Computed values

SevenNet-l3i5 (machine-learned potential) gives tetragonal HfSiO4 in I4_1/amd ((110) in-plane biaxial strain of +2%) (remark: without LO-TO splitting) a top optical phonon of 938 cm⁻¹. Experimentally, unstrained HfSiO4 (I41/amd) has a highest zone-centre phonon of 1022 cm⁻¹ (powder, Raman spectroscopy).
r2SCAN+D3(BJ) gives USOCl2 in R3m (remark: doubtful) a hole mass (harmonic mean over directions) of 5.096 m_e.
r2SCAN meta-GGA predicts that Ni8GeP2 in Immm has an absorption of a small sphere in water (400 to 700 nm) of 20 μm²/μm³ and an absorption of a small sphere in water (700 to 1350 nm) of 4.4 μm²/μm³.
HSE06 with spin–orbit coupling predicts that n-type carriers in triclinic In2SiS3 in P-1 has a highest power factor over relaxation time (300 K) of 12 ×10¹⁰ W/(m K² s), a highest power factor over relaxation time (600 K) of 31 ×10¹⁰ W/(m K² s) and a highest power factor over relaxation time (900 K) of 42 ×10¹⁰ W/(m K² s).
r2SCAN+rVV10 predicts that amorphous La39Si36Al25 oxide (remark: a learned potential made the glass) has an electronic dielectric constant of 3.15 and a static dielectric constant of 12.6.
HSE06 hybrid DFT gives a Mg dopant on a Cu site (MgCu) in 2H-AlCuO2 in P6_3/mmc a transition level above valence band (+1/0) of 2.52 eV, a transition level below conduction band (+1/0) of 0.97 eV, a transition level above valence band (0/-1) of 3.24 eV and a transition level below conduction band (0/-1) of 0.25 eV.
r2SCAN+U+rVV10 shifted to the HSE06 gap predicts that triclinic C2H18CoN2O12S2 in P-1 has a refractive index at long wavelengths of 1.56, an electronic permittivity of 2.44, a refractive index at 589 nm of 1.57, a birefringence at long wavelengths of 0.022, a birefringence at 589 nm of 0.022 and a Abbe number of 79.
DFT-LDA gives hexagonal SnTe2 in P6_3/mmc (at the lattice parameters of TiTe2) a density of states within about 0.2 eV of the Fermi level of 0.741 states/eV per atom.
r2SCAN meta-GGA gives tetragonal Rh3RuLa2Sb4 in P-4m2 an interband ε2 (0.5 eV) of 48, an interband ε2 (0.75 eV) of 30, an interband ε2 (1 eV) of 25, an interband ε2 (1.25 eV) of 24, an interband ε2 (1.5 eV) of 18 and an interband ε2 (2 eV) of 16.
r2SCAN meta-GGA predicts that orthorhombic Y4LaP5 in Immm has a states at the Fermi level of 0.065 per eV per atom.
HSE12s gives hexagonal TiAs in P-6m2 ((0001) in-plane biaxial strain of -1%) (remark: without LO-TO splitting) a top optical phonon of 262 cm⁻¹.
r2SCAN+rVV10 predicts that orthorhombic HfBaSe3 in Pnma (spin-restricted) has an energy of formation of -1.94 eV per atom.
MACE-MPA-0 (machine-learned potential) predicts that monoclinic NiRh2CoLa2 in C2/m ([010] axis strained uniaxially by +0.8%) has a lowest optical phonon at the zone centre (negative if imaginary) of 71.84 cm⁻¹.
r2SCAN+rVV10 predicts that tetragonal AgCsBr2 in P4/nmm has a vibrational free energy (50 K) of 11 meV/atom, a vibrational free energy (100 K) of -1 meV/atom, a vibrational free energy (200 K) of -40 meV/atom, a vibrational free energy (298 K) of -92 meV/atom, a vibrational free energy (600 K) of -294 meV/atom and a vibrational free energy (1000 K) of -622 meV/atom.
DFT (PBEsol) predicts that a (001) film of ScGaAl (about 8 Å thick (on the ordered crystal's own axes), with Ge for the outermost Ga) has a mean distance to the nearest neighbour of 2.650 Å, a height between the outermost atoms of 6.544 Å and a distance from a replaced site to the nearest atom of the rest of the film of 2.559 Å.
r2SCAN shifted to the HSE06 gap gives FrPt(SO4)2 in P-1 a refractive index at 589 nm (at 51° from b) of 1.86, a refractive index at 589 nm (at 30° from a) of 2.66 and a refractive index at 589 nm (at 15° from c) of 2.39.
r2SCAN meta-GGA predicts that monoclinic Hg2CuTeO6 in C2/m has an electron density of states mass of 0.24 m_e, an effective density of conduction states at 300 K of 2.9e+18 per cm³, a distance to the next conduction band of its spin of 0.99 eV, a hole mass of 2.2 m_e, a hole density of states mass of 3.9 m_e and an effective density of valence states at 300 K of 2e+20 per cm³.
r2SCAN meta-GGA gives ErMgSn in I4/mmm a superconducting temperature at other mu star without 4f moments (0.10) of 0.00 K and a superconducting temperature at other mu star without 4f moments (0.16) of 0.00 K.
rev-vdW-DF2 gives orthorhombic PtHfO4 in Cmmm (initial space group Cmmm) (remark: doubtful) a hole mass (harmonic mean over directions) of 1.671 m_e.
r2SCAN meta-GGA predicts that monoclinic Zn3Mg2Sr2 in C2/m has a plasma frequency of 4.07 eV, a rms Fermi velocity of 6.02 ×10⁵ m/s, a resistivity times mean free path of 19.0 ×10⁻¹⁶ Ω m², a lowest plasma frequency of 3.38 eV, a highest plasma frequency of 4.73 eV and a resistivity times mean free path along best axis of 14.6 ×10⁻¹⁶ Ω m².
HSE06 with spin–orbit coupling gives n-type carriers in orthorhombic NiP in Pbca a Seebeck coefficient at 300 K (doping 1e+18 per cm³) of -2 μV/K, a Seebeck coefficient at 300 K (doping 1e+19 per cm³) of -2 μV/K, a Seebeck coefficient at 300 K (doping 1e+20 per cm³) of -2 μV/K and a Seebeck coefficient at 300 K (doping 1e+21 per cm³) of -4 μV/K.
r2SCAN+U gives monoclinic In2FeNa3O6 in C2/m a mean Bader charge (Na) of 0.87 e, a mean Bader charge (Fe) of 1.89 e, a mean Bader charge (In) of 1.88 e and a mean Bader charge (O) of -1.37 e.
r2SCAN meta-GGA gives orthorhombic Ga5CuNiLa in Imm2 a resistivity times mean free path along worst axis of 18.3 ×10⁻¹⁶ Ω m².
r2SCAN meta-GGA predicts that KPtO6I in P312 (+1.5% biaxial strain in the (11-20) plane, other dimensions held) has a calculated band gap of 2.49 eV.